* La2NBrCl2 (No. 12), temperature: 300: Boltzmann equation in PET-MAD, on a structure that the potential relaxed and DFT didn't mean LTC at room temperature (phonon Boltzmann equation, machine-learned force field) 1.08 W m-1 K-1, highest principal lattice thermal conductivity at room temperature from the Peierls–Boltzmann equation with a machine-learned force field 1.97 W m-1 K-1, lowest directional lattice thermal conductivity at room temperature from the Boltzmann transport equation with a machine-learning interatomic potential 0.58 W m-1 K-1, ratio of largest to smallest principal lattice thermal conductivity at room temperature from the phonon Boltzmann equation with a machine-learnt potential 3.39, average isotopically pure lattice thermal conductivity at room temperature (BTE, machine-learning potential) 1.10 W m-1 K-1, mean relative phonon linewidth at room temperature (BTE, machine-learning potential) 6.2 %
* Bi2Ga2Te5 (No. 164), temperature: 300: Boltzmann equation in PET-MAD (on a structure that the potential relaxed and DFT didn't) mean LTC at room temperature (phonon Boltzmann equation, machine-learned force field) 2.80 W m-1 K-1, highest principal lattice thermal conductivity at room temperature from the Peierls–Boltzmann equation with a machine-learned force field 4.20 W m-1 K-1, lowest directional lattice thermal conductivity at room temperature from the Boltzmann transport equation with a machine-learning interatomic potential 0.20 W m-1 K-1, ratio of largest to smallest principal lattice thermal conductivity at room temperature from the phonon Boltzmann equation with a machine-learnt potential 27.79, average isotopically pure lattice thermal conductivity at room temperature (BTE, machine-learning potential) 2.90 W m-1 K-1, mean relative phonon linewidth at room temperature (BTE, machine-learning potential) 1.7 %
* Ba2MgUO6 (Fm-3m), temperature: 300: Boltzmann equation in PET-OMat, on a structure that the potential relaxed and DFT didn't mean LTC at room temperature (phonon Boltzmann equation, machine-learned force field) 3.39 W m-1 K-1, highest principal lattice thermal conductivity at room temperature from the Peierls–Boltzmann equation with a machine-learned force field 3.39 W m-1 K-1, lowest directional lattice thermal conductivity at room temperature from the Boltzmann transport equation with a machine-learning interatomic potential 3.39 W m-1 K-1, ratio of largest to smallest principal lattice thermal conductivity at room temperature from the phonon Boltzmann equation with a machine-learnt potential 1.00, average isotopically pure lattice thermal conductivity at room temperature (BTE, machine-learning potential) 3.41 W m-1 K-1, mean relative phonon linewidth at room temperature (BTE, machine-learning potential) 3.4 %
* LaAuO3 (No. 62), temperature: 300: Boltzmann equation in PET-MAD, on a structure that the potential relaxed and DFT didn't mean LTC at room temperature (phonon Boltzmann equation, machine-learned force field) 5.49 W m-1 K-1, highest principal lattice thermal conductivity at room temperature from the Peierls–Boltzmann equation with a machine-learned force field 8.70 W m-1 K-1, lowest directional lattice thermal conductivity at room temperature from the Boltzmann transport equation with a machine-learning interatomic potential 2.66 W m-1 K-1, ratio of largest to smallest principal lattice thermal conductivity at room temperature from the phonon Boltzmann equation with a machine-learnt potential 3.27, average isotopically pure lattice thermal conductivity at room temperature (BTE, machine-learning potential) 5.50 W m-1 K-1, mean relative phonon linewidth at room temperature (BTE, machine-learning potential) 1.8 %
* Cs3ReN3 (No. 12), temperature: 300: Boltzmann equation in PET-MAD, on a structure that the potential relaxed and DFT didn't mean LTC at room temperature (phonon Boltzmann equation, machine-learned force field) 0.55 W m-1 K-1, highest principal lattice thermal conductivity at room temperature from the Peierls–Boltzmann equation with a machine-learned force field 0.74 W m-1 K-1, lowest directional lattice thermal conductivity at room temperature from the Boltzmann transport equation with a machine-learning interatomic potential 0.39 W m-1 K-1, ratio of largest to smallest principal lattice thermal conductivity at room temperature from the phonon Boltzmann equation with a machine-learnt potential 1.91, average isotopically pure lattice thermal conductivity at room temperature (BTE, machine-learning potential) 0.56 W m-1 K-1, mean relative phonon linewidth at room temperature (BTE, machine-learning potential) 6.1 %
* Cs2K2UO5 (No. 5), temperature: 300: Boltzmann equation in PET-OMat, on a structure that the potential relaxed and DFT didn't mean LTC at room temperature (phonon Boltzmann equation, machine-learned force field) 1.13 W m-1 K-1, highest principal lattice thermal conductivity at room temperature from the Peierls–Boltzmann equation with a machine-learned force field 1.29 W m-1 K-1, lowest directional lattice thermal conductivity at room temperature from the Boltzmann transport equation with a machine-learning interatomic potential 1.04 W m-1 K-1, ratio of largest to smallest principal lattice thermal conductivity at room temperature from the phonon Boltzmann equation with a machine-learnt potential 1.24, average isotopically pure lattice thermal conductivity at room temperature (BTE, machine-learning potential) 1.13 W m-1 K-1, mean relative phonon linewidth at room temperature (BTE, machine-learning potential) 4.8 %
* SrGeP2O8 (No. 147), temperature: 300: Boltzmann equation in PET-MAD (on a structure that the potential relaxed and DFT didn't) mean LTC at room temperature (phonon Boltzmann equation, machine-learned force field) 2.80 W m-1 K-1, highest principal lattice thermal conductivity at room temperature from the Peierls–Boltzmann equation with a machine-learned force field 3.30 W m-1 K-1, lowest directional lattice thermal conductivity at room temperature from the Boltzmann transport equation with a machine-learning interatomic potential 1.70 W m-1 K-1, ratio of largest to smallest principal lattice thermal conductivity at room temperature from the phonon Boltzmann equation with a machine-learnt potential 1.86, average isotopically pure lattice thermal conductivity at room temperature (BTE, machine-learning potential) 2.80 W m-1 K-1, mean relative phonon linewidth at room temperature (BTE, machine-learning potential) 3.4 %
* CaIBr (P21/c), temperature: 300: Boltzmann equation in PET-MAD, on a structure that the potential relaxed and DFT didn't mean LTC at room temperature (phonon Boltzmann equation, machine-learned force field) 0.91 W m-1 K-1, highest principal lattice thermal conductivity at room temperature from the Peierls–Boltzmann equation with a machine-learned force field 1.00 W m-1 K-1, lowest directional lattice thermal conductivity at room temperature from the Boltzmann transport equation with a machine-learning interatomic potential 0.78 W m-1 K-1, ratio of largest to smallest principal lattice thermal conductivity at room temperature from the phonon Boltzmann equation with a machine-learnt potential 1.28, average isotopically pure lattice thermal conductivity at room temperature (BTE, machine-learning potential) 0.91 W m-1 K-1, mean relative phonon linewidth at room temperature (BTE, machine-learning potential) 5.2 %
* Rb2TiO3 (No. 63), temperature: 300: Boltzmann equation in PET-MAD (on a structure that the potential relaxed and DFT didn't) mean LTC at room temperature (phonon Boltzmann equation, machine-learned force field) 2.70 W m-1 K-1, highest principal lattice thermal conductivity at room temperature from the Peierls–Boltzmann equation with a machine-learned force field 5.40 W m-1 K-1, lowest directional lattice thermal conductivity at room temperature from the Boltzmann transport equation with a machine-learning interatomic potential 1.30 W m-1 K-1, ratio of largest to smallest principal lattice thermal conductivity at room temperature from the phonon Boltzmann equation with a machine-learnt potential 4.25, average isotopically pure lattice thermal conductivity at room temperature (BTE, machine-learning potential) 2.70 W m-1 K-1, mean relative phonon linewidth at room temperature (BTE, machine-learning potential) 3.8 %
* Cs2Ag2TiS4 (No. 132), temperature: 300: Boltzmann equation in PET-MAD, on a structure that the potential relaxed and DFT didn't mean LTC at room temperature (phonon Boltzmann equation, machine-learned force field) 0.94 W m-1 K-1, highest principal lattice thermal conductivity at room temperature from the Peierls–Boltzmann equation with a machine-learned force field 1.06 W m-1 K-1, lowest directional lattice thermal conductivity at room temperature from the Boltzmann transport equation with a machine-learning interatomic potential 0.70 W m-1 K-1, ratio of largest to smallest principal lattice thermal conductivity at room temperature from the phonon Boltzmann equation with a machine-learnt potential 1.51, average isotopically pure lattice thermal conductivity at room temperature (BTE, machine-learning potential) 0.95 W m-1 K-1, mean relative phonon linewidth at room temperature (BTE, machine-learning potential) 3.9 %
* LiCdInF6 (No. 163), temperature: 300: Boltzmann equation in PET-MAD, on a structure that the potential relaxed and DFT didn't mean LTC at room temperature (phonon Boltzmann equation, machine-learned force field) 2.41 W m-1 K-1, highest principal lattice thermal conductivity at room temperature from the Peierls–Boltzmann equation with a machine-learned force field 2.91 W m-1 K-1, lowest directional lattice thermal conductivity at room temperature from the Boltzmann transport equation with a machine-learning interatomic potential 2.16 W m-1 K-1, ratio of largest to smallest principal lattice thermal conductivity at room temperature from the phonon Boltzmann equation with a machine-learnt potential 1.35, average isotopically pure lattice thermal conductivity at room temperature (BTE, machine-learning potential) 2.42 W m-1 K-1, mean relative phonon linewidth at room temperature (BTE, machine-learning potential) 5.4 %
* AgY3SiS7 (P63), temperature: 300: Boltzmann equation in PET-MAD, on a structure that the potential relaxed and DFT didn't mean LTC at room temperature (phonon Boltzmann equation, machine-learned force field) 1.31 W m-1 K-1, highest principal lattice thermal conductivity at room temperature from the Peierls–Boltzmann equation with a machine-learned force field 1.90 W m-1 K-1, lowest directional lattice thermal conductivity at room temperature from the Boltzmann transport equation with a machine-learning interatomic potential 1.02 W m-1 K-1, ratio of largest to smallest principal lattice thermal conductivity at room temperature from the phonon Boltzmann equation with a machine-learnt potential 1.87, average isotopically pure lattice thermal conductivity at room temperature (BTE, machine-learning potential) 1.33 W m-1 K-1, mean relative phonon linewidth at room temperature (BTE, machine-learning potential) 2.7 %
* NaBaCl3 (No. 62), temperature: 300: Boltzmann equation in PET-MAD, on a structure that the potential relaxed and DFT didn't mean LTC at room temperature (phonon Boltzmann equation, machine-learned force field) 0.72 W m-1 K-1, highest principal lattice thermal conductivity at room temperature from the Peierls–Boltzmann equation with a machine-learned force field 0.80 W m-1 K-1, lowest directional lattice thermal conductivity at room temperature from the Boltzmann transport equation with a machine-learning interatomic potential 0.58 W m-1 K-1, ratio of largest to smallest principal lattice thermal conductivity at room temperature from the phonon Boltzmann equation with a machine-learnt potential 1.38, average isotopically pure lattice thermal conductivity at room temperature (BTE, machine-learning potential) 0.72 W m-1 K-1, mean relative phonon linewidth at room temperature (BTE, machine-learning potential) 6.1 %
* FePS (No. 14), temperature: 300: Boltzmann equation in PET-MAD, on a structure that the potential relaxed and DFT didn't mean LTC at room temperature (phonon Boltzmann equation, machine-learned force field) 67.74 W m-1 K-1, highest principal lattice thermal conductivity at room temperature from the Peierls–Boltzmann equation with a machine-learned force field 69.78 W m-1 K-1, lowest directional lattice thermal conductivity at room temperature from the Boltzmann transport equation with a machine-learning interatomic potential 66.36 W m-1 K-1, ratio of largest to smallest principal lattice thermal conductivity at room temperature from the phonon Boltzmann equation with a machine-learnt potential 1.05, average isotopically pure lattice thermal conductivity at room temperature (BTE, machine-learning potential) 71.32 W m-1 K-1, mean relative phonon linewidth at room temperature (BTE, machine-learning potential) 0.1 %
* NaBi2InO6 (No. 4), temperature: 300: Boltzmann equation in PET-MAD, on a structure that the potential relaxed and DFT didn't mean LTC at room temperature (phonon Boltzmann equation, machine-learned force field) 1.29 W m-1 K-1, highest principal lattice thermal conductivity at room temperature from the Peierls–Boltzmann equation with a machine-learned force field 1.34 W m-1 K-1, lowest directional lattice thermal conductivity at room temperature from the Boltzmann transport equation with a machine-learning interatomic potential 1.25 W m-1 K-1, ratio of largest to smallest principal lattice thermal conductivity at room temperature from the phonon Boltzmann equation with a machine-learnt potential 1.07, average isotopically pure lattice thermal conductivity at room temperature (BTE, machine-learning potential) 1.29 W m-1 K-1, mean relative phonon linewidth at room temperature (BTE, machine-learning potential) 7.5 %
* NaCaI3 (No. 148), temperature: 300: Boltzmann equation in PET-MAD, on a structure that the potential relaxed and DFT didn't mean LTC at room temperature (phonon Boltzmann equation, machine-learned force field) 0.59 W m-1 K-1, highest principal lattice thermal conductivity at room temperature from the Peierls–Boltzmann equation with a machine-learned force field 0.60 W m-1 K-1, lowest directional lattice thermal conductivity at room temperature from the Boltzmann transport equation with a machine-learning interatomic potential 0.57 W m-1 K-1, ratio of largest to smallest principal lattice thermal conductivity at room temperature from the phonon Boltzmann equation with a machine-learnt potential 1.05, average isotopically pure lattice thermal conductivity at room temperature (BTE, machine-learning potential) 0.59 W m-1 K-1, mean relative phonon linewidth at room temperature (BTE, machine-learning potential) 6.3 %
* Li2ThSb2 (P-3m1), temperature: 300, grain: 50: Boltzmann equation in PET-MAD, on a structure that the potential relaxed and DFT didn't mean LTC at room temperature (phonon Boltzmann equation, machine-learned force field) 5.93 W m-1 K-1, highest principal lattice thermal conductivity at room temperature from the Peierls–Boltzmann equation with a machine-learned force field 6.92 W m-1 K-1, lowest directional lattice thermal conductivity at room temperature from the Boltzmann transport equation with a machine-learning interatomic potential 3.93 W m-1 K-1, ratio of largest to smallest principal lattice thermal conductivity at room temperature from the phonon Boltzmann equation with a machine-learnt potential 1.76, average isotopically pure lattice thermal conductivity at room temperature (BTE, machine-learning potential) 6.00 W m-1 K-1, mean relative phonon linewidth at room temperature (BTE, machine-learning potential) 0.8 %
* Ba8PbP4 (No. 82), temperature: 300: Boltzmann equation in PET-MAD, on a structure that the potential relaxed and DFT didn't mean LTC at room temperature (phonon Boltzmann equation, machine-learned force field) 0.61 W m-1 K-1, highest principal lattice thermal conductivity at room temperature from the Peierls–Boltzmann equation with a machine-learned force field 0.64 W m-1 K-1, lowest directional lattice thermal conductivity at room temperature from the Boltzmann transport equation with a machine-learning interatomic potential 0.59 W m-1 K-1, ratio of largest to smallest principal lattice thermal conductivity at room temperature from the phonon Boltzmann equation with a machine-learnt potential 1.08, average isotopically pure lattice thermal conductivity at room temperature (BTE, machine-learning potential) 0.61 W m-1 K-1, mean relative phonon linewidth at room temperature (BTE, machine-learning potential) 3.8 %
* cubic BaCl2 (No. 225), temperature: 300: Boltzmann equation in PET-MAD, on a structure that the potential relaxed and DFT didn't mean LTC at room temperature (phonon Boltzmann equation, machine-learned force field) 3.30 W m-1 K-1, highest principal lattice thermal conductivity at room temperature from the Peierls–Boltzmann equation with a machine-learned force field 3.30 W m-1 K-1, lowest directional lattice thermal conductivity at room temperature from the Boltzmann transport equation with a machine-learning interatomic potential 3.30 W m-1 K-1, ratio of largest to smallest principal lattice thermal conductivity at room temperature from the phonon Boltzmann equation with a machine-learnt potential 1.00, average isotopically pure lattice thermal conductivity at room temperature (BTE, machine-learning potential) 3.33 W m-1 K-1, mean relative phonon linewidth at room temperature (BTE, machine-learning potential) 3.2 %
* AlTaO4 (No. 60), temperature: 300: Boltzmann equation in PET-MAD, on a structure that the potential relaxed and DFT didn't mean LTC at room temperature (phonon Boltzmann equation, machine-learned force field) 10.82 W m-1 K-1, highest principal lattice thermal conductivity at room temperature from the Peierls–Boltzmann equation with a machine-learned force field 13.47 W m-1 K-1, lowest directional lattice thermal conductivity at room temperature from the Boltzmann transport equation with a machine-learning interatomic potential 7.32 W m-1 K-1, ratio of largest to smallest principal lattice thermal conductivity at room temperature from the phonon Boltzmann equation with a machine-learnt potential 1.84, average isotopically pure lattice thermal conductivity at room temperature (BTE, machine-learning potential) 10.83 W m-1 K-1, mean relative phonon linewidth at room temperature (BTE, machine-learning potential) 1.3 % [measured: AlTaO4 (C2/m): thermal conductivity 3.9 W/(m K) (polycrystal, 94.5% dense, 298 K, laser flash with DSC heat capacity)]
* Zn2In2Te5 (Imm2), temperature: 300, grain: 50: Boltzmann equation in PET-MAD (on a structure that the potential relaxed and DFT didn't) mean LTC at room temperature (phonon Boltzmann equation, machine-learned force field) 2.70 W m-1 K-1, highest principal lattice thermal conductivity at room temperature from the Peierls–Boltzmann equation with a machine-learned force field 4.00 W m-1 K-1, lowest directional lattice thermal conductivity at room temperature from the Boltzmann transport equation with a machine-learning interatomic potential 1.70 W m-1 K-1, ratio of largest to smallest principal lattice thermal conductivity at room temperature from the phonon Boltzmann equation with a machine-learnt potential 2.30, average isotopically pure lattice thermal conductivity at room temperature (BTE, machine-learning potential) 2.80 W m-1 K-1, mean relative phonon linewidth at room temperature (BTE, machine-learning potential) 1.2 %
* SrGa2P2 (No. 166), temperature: 300: Boltzmann equation in PET-MAD, on a structure that the potential relaxed and DFT didn't mean LTC at room temperature (phonon Boltzmann equation, machine-learned force field) 11.36 W m-1 K-1, highest principal lattice thermal conductivity at room temperature from the Peierls–Boltzmann equation with a machine-learned force field 11.69 W m-1 K-1, lowest directional lattice thermal conductivity at room temperature from the Boltzmann transport equation with a machine-learning interatomic potential 10.71 W m-1 K-1, ratio of largest to smallest principal lattice thermal conductivity at room temperature from the phonon Boltzmann equation with a machine-learnt potential 1.09, average isotopically pure lattice thermal conductivity at room temperature (BTE, machine-learning potential) 11.61 W m-1 K-1, mean relative phonon linewidth at room temperature (BTE, machine-learning potential) 1.0 %
* SeO3 (No. 167), temperature: 300: Boltzmann equation in PET-MAD, on a structure that the potential relaxed and DFT didn't mean LTC at room temperature (phonon Boltzmann equation, machine-learned force field) 44.24 W m-1 K-1, highest principal lattice thermal conductivity at room temperature from the Peierls–Boltzmann equation with a machine-learned force field 57.47 W m-1 K-1, lowest directional lattice thermal conductivity at room temperature from the Boltzmann transport equation with a machine-learning interatomic potential 37.62 W m-1 K-1, ratio of largest to smallest principal lattice thermal conductivity at room temperature from the phonon Boltzmann equation with a machine-learnt potential 1.53, average isotopically pure lattice thermal conductivity at room temperature (BTE, machine-learning potential) 45.54 W m-1 K-1, mean relative phonon linewidth at room temperature (BTE, machine-learning potential) 0.9 %
* NaScGeO4 (Pnma), temperature: 300: Boltzmann equation in PET-MAD, on a structure that the potential relaxed and DFT didn't mean LTC at room temperature (phonon Boltzmann equation, machine-learned force field) 4.08 W m-1 K-1, highest principal lattice thermal conductivity at room temperature from the Peierls–Boltzmann equation with a machine-learned force field 5.73 W m-1 K-1, lowest directional lattice thermal conductivity at room temperature from the Boltzmann transport equation with a machine-learning interatomic potential 1.32 W m-1 K-1, ratio of largest to smallest principal lattice thermal conductivity at room temperature from the phonon Boltzmann equation with a machine-learnt potential 4.33, average isotopically pure lattice thermal conductivity at room temperature (BTE, machine-learning potential) 4.11 W m-1 K-1, mean relative phonon linewidth at room temperature (BTE, machine-learning potential) 1.9 %
* MgSc2S4 (No. 12), temperature: 300: Boltzmann equation in PET-MAD, on a structure that the potential relaxed and DFT didn't mean LTC at room temperature (phonon Boltzmann equation, machine-learned force field) 4.02 W m-1 K-1, highest principal lattice thermal conductivity at room temperature from the Peierls–Boltzmann equation with a machine-learned force field 6.03 W m-1 K-1, lowest directional lattice thermal conductivity at room temperature from the Boltzmann transport equation with a machine-learning interatomic potential 1.89 W m-1 K-1, ratio of largest to smallest principal lattice thermal conductivity at room temperature from the phonon Boltzmann equation with a machine-learnt potential 3.19, average isotopically pure lattice thermal conductivity at room temperature (BTE, machine-learning potential) 4.05 W m-1 K-1, mean relative phonon linewidth at room temperature (BTE, machine-learning potential) 1.6 %
* SrZr(BO3)2 (No. 148), temperature: 300: Boltzmann equation in PET-OMat, on a structure that the potential relaxed and DFT didn't mean LTC at room temperature (phonon Boltzmann equation, machine-learned force field) 3.90 W m-1 K-1, highest principal lattice thermal conductivity at room temperature from the Peierls–Boltzmann equation with a machine-learned force field 4.06 W m-1 K-1, lowest directional lattice thermal conductivity at room temperature from the Boltzmann transport equation with a machine-learning interatomic potential 3.57 W m-1 K-1, ratio of largest to smallest principal lattice thermal conductivity at room temperature from the phonon Boltzmann equation with a machine-learnt potential 1.13, average isotopically pure lattice thermal conductivity at room temperature (BTE, machine-learning potential) 3.94 W m-1 K-1, mean relative phonon linewidth at room temperature (BTE, machine-learning potential) 2.4 %
* TlBr3 (No. 214), temperature: 300: Boltzmann equation in PET-MAD (on a structure that the potential relaxed and DFT didn't) mean LTC at room temperature (phonon Boltzmann equation, machine-learned force field) 0.30 W m-1 K-1, highest principal lattice thermal conductivity at room temperature from the Peierls–Boltzmann equation with a machine-learned force field 0.30 W m-1 K-1, lowest directional lattice thermal conductivity at room temperature from the Boltzmann transport equation with a machine-learning interatomic potential 0.30 W m-1 K-1, ratio of largest to smallest principal lattice thermal conductivity at room temperature from the phonon Boltzmann equation with a machine-learnt potential 1.00, average isotopically pure lattice thermal conductivity at room temperature (BTE, machine-learning potential) 0.30 W m-1 K-1, mean relative phonon linewidth at room temperature (BTE, machine-learning potential) 7.7 %
* Y2Si2O7 (No. 12), temperature: 300: Boltzmann equation in PET-MAD, on a structure that the potential relaxed and DFT didn't mean LTC at room temperature (phonon Boltzmann equation, machine-learned force field) 8.06 W m-1 K-1, highest principal lattice thermal conductivity at room temperature from the Peierls–Boltzmann equation with a machine-learned force field 10.74 W m-1 K-1, lowest directional lattice thermal conductivity at room temperature from the Boltzmann transport equation with a machine-learning interatomic potential 5.85 W m-1 K-1, ratio of largest to smallest principal lattice thermal conductivity at room temperature from the phonon Boltzmann equation with a machine-learnt potential 1.84, average isotopically pure lattice thermal conductivity at room temperature (BTE, machine-learning potential) 8.07 W m-1 K-1, mean relative phonon linewidth at room temperature (BTE, machine-learning potential) 1.8 %
* Cu3VTe2S2 (No. 35), temperature: 300: Boltzmann equation in PET-OMat, on a structure that the potential relaxed and DFT didn't mean LTC at room temperature (phonon Boltzmann equation, machine-learned force field) 6.88 W m-1 K-1, highest principal lattice thermal conductivity at room temperature from the Peierls–Boltzmann equation with a machine-learned force field 7.37 W m-1 K-1, lowest directional lattice thermal conductivity at room temperature from the Boltzmann transport equation with a machine-learning interatomic potential 6.25 W m-1 K-1, ratio of largest to smallest principal lattice thermal conductivity at room temperature from the phonon Boltzmann equation with a machine-learnt potential 1.18, average isotopically pure lattice thermal conductivity at room temperature (BTE, machine-learning potential) 7.03 W m-1 K-1, mean relative phonon linewidth at room temperature (BTE, machine-learning potential) 1.7 %
* Na3Bi5In4O18 (No. 143), temperature: 300: Boltzmann equation in PET-MAD, on a structure that the potential relaxed and DFT didn't mean LTC at room temperature (phonon Boltzmann equation, machine-learned force field) 2.77 W m-1 K-1, average isotopically pure lattice thermal conductivity at room temperature (BTE, machine-learning potential) 2.77 W m-1 K-1, mean relative phonon linewidth at room temperature (BTE, machine-learning potential) 3.1 %, off-diagonal fraction κ_OD/κ_L at room temperature (phonon Boltzmann transport, MLFF) 15 %, phonon mean free path at 50% cumulative lattice thermal conductivity at room temperature (BTE, machine-learning potential) 44.8 nm
* ZnAu2O4 (No. 88), temperature: 300: Boltzmann equation in PET-MAD, on a structure that the potential relaxed and DFT didn't mean LTC at room temperature (phonon Boltzmann equation, machine-learned force field) 4.57 W m-1 K-1, highest principal lattice thermal conductivity at room temperature from the Peierls–Boltzmann equation with a machine-learned force field 4.85 W m-1 K-1, lowest directional lattice thermal conductivity at room temperature from the Boltzmann transport equation with a machine-learning interatomic potential 4.41 W m-1 K-1, ratio of largest to smallest principal lattice thermal conductivity at room temperature from the phonon Boltzmann equation with a machine-learnt potential 1.10, average isotopically pure lattice thermal conductivity at room temperature (BTE, machine-learning potential) 4.62 W m-1 K-1, mean relative phonon linewidth at room temperature (BTE, machine-learning potential) 1.9 %
* BiScO4 (No. 65), temperature: 300: Boltzmann equation in PET-MAD, on a structure that the potential relaxed and DFT didn't mean LTC at room temperature (phonon Boltzmann equation, machine-learned force field) 21.63 W m-1 K-1, highest principal lattice thermal conductivity at room temperature from the Peierls–Boltzmann equation with a machine-learned force field 30.70 W m-1 K-1, lowest directional lattice thermal conductivity at room temperature from the Boltzmann transport equation with a machine-learning interatomic potential 14.23 W m-1 K-1, ratio of largest to smallest principal lattice thermal conductivity at room temperature from the phonon Boltzmann equation with a machine-learnt potential 2.16, average isotopically pure lattice thermal conductivity at room temperature (BTE, machine-learning potential) 21.64 W m-1 K-1, mean relative phonon linewidth at room temperature (BTE, machine-learning potential) 1.3 %